Computed values

a hybrid's calculation of manganese's light (HSE06 ΔSCF on r2SCAN+U's structure, scaled to measurement) gives petedunnite (ZnCaSi2O6) (ion: Mn2+) a Mn²⁺ emission energy of 1.75 eV. a hybrid's calculation of manganese's light (HSE06 ΔSCF on r2SCAN+U's structure, scaled to measurement) gives HfCa2O4 (Pbca) a Mn²⁺ emission energy of 2.09 eV. a hybrid's calculation of manganese's light (HSE06 ΔSCF on r2SCAN+U's structure, scaled to measurement) gives TaZnLaSrO6 (Pc) a Mn²⁺ emission energy of 1.59 eV.